DFT results

Crystal	Space group	Case	Method	V/N [Å3/atom]	observed
cubic Zr₆PdZn	Pm-3, #200	-	r2SCAN	20.6	-
orthorhombic YAl₃N₄	Pmm2, #25	-	SevenNet-0 (machine-learned potential)	12.3	-
Cu3AgP8	P1	-	r2SCAN	16.8	-
Ga3BN4	P63mc	-	PET-MAD-S 1.6 (machine-learned potential)	9.8	-
monoclinic VPd₈Zn₂	C2/m, #12	-	r2SCAN	14.5	-
tetragonal WPt₂Cu	P4/mmm, #123	-	r2SCAN	14.4	-
Nb2VMo	C2	-	r2SCAN	16.2	-
trigonal Cs₃RbK₂BiAs	P3m1, #156	1:1 superlattice	PBEsol	46.2	-
Th3AsN3	R-3	-	r2SCAN	21.8	-
triclinic Sn₂Nb₂O₅	P-1, #2	-	r2SCAN+rVV10	15.9	-
AgAl7	C2/m	-	r2SCAN	16.2	-
orthorhombic Mg₂ZrZn	Pmma, #51	-	r2SCAN	19.9	-
Mg6ZnSn	Amm2	-	r2SCAN	21.4	-
TmBiO3	R3c	-	r2SCAN	15.3	-
rhombohedral SrPtCuZn	R3m, #160	-	PBEsol	20.9	-
ZrMnGe2	Pbam	-	r2SCAN	16.5	-
orthorhombic TiHfWC₃	Imm2, #44	-	HSE12s	10.7	-
BiSb3O2Se4	Cm	-	PBEsol	22.9	-
BaMg2Se3	Immm	-	r2SCAN+rVV10	26.1	-
tetragonal YScSb	I4/mmm, #139	-	r2SCAN+rVV10	25.6	-
AgBiOSe	P4/nmm	-	r2SCAN	19.1	-
orthorhombic Ir₆Zn₃ZrAl₂	Immm, #71	+1.5% biaxial strain parallel to (100)	PET-OMat-S (machine-learned potential)	14.8	-
monoclinic Cs₂RbNbBr₈	P2/m, #10	-	r2SCAN+rVV10	40.4	-
tetragonal NdPaO₄	I4₁/amd, #141	-	r2SCANh	13.6	-
monoclinic Ca(OH)₂	C2/c, #15	-	r2SCAN	9.7	Ca(OH)2 (P-3m1): volume 10.96 Å³/atom (diffraction)
orthorhombic Mg₃ZnO₄	Cmmm, #65	-	LDA	9.1	-
tetragonal Hf₂RhAg₃	P4mm, #99	-	r2SCAN	17.8	-
orthorhombic Y₆Pd₂Ag	Immm, #71	-	r2SCAN	26.3	-
ZrNbAlC	P-3m1	-	BEEF-vdW	16.0	-
hexagonal Pd₅AuSn₃	P6₃/mcm, #193	-	HSE06	17.1	-
tetragonal MgSc₂Sn	P4/mmm, #123	-	PBEsol	21.6	-
tetragonal Sr₈Bi₄H₂O	I4/mmm, #139	-	r2SCAN+rVV10	29.5	-